Simulation summary

## Mo2S3 (molybdenum sesquisulfide) [P21/m]
r2SCANh results
unit-cell edge length a: 6.124 angstrom
lattice constant b: 3.188 angstrom
length of lattice vector c: 8.686 angstrom
∠(a, c): 102.61 deg

## Li3N (lithium nitride) [P6/mmm]
HSEsol results
unit-cell edge length a: 3.576 angstrom
length of lattice vector c: 3.825 angstrom
measured: a = 3.665, c = 3.889 Å

## Ag8SiS6 [Pna21]
GGA-PBEsol results
remark: it relaxed far from the starting structure
unit-cell edge length a: 14.821 angstrom
lattice constant b: 7.332 angstrom
length of lattice vector c: 10.414 angstrom
measured: a = 15.024, b = 7.428, c = 10.533 Å (diffraction, on the paper's own axes)

## GaAl2P2As [I-4m2]
r²SCAN results
unit-cell edge length a: 3.916 angstrom
length of lattice vector c: 16.60 angstrom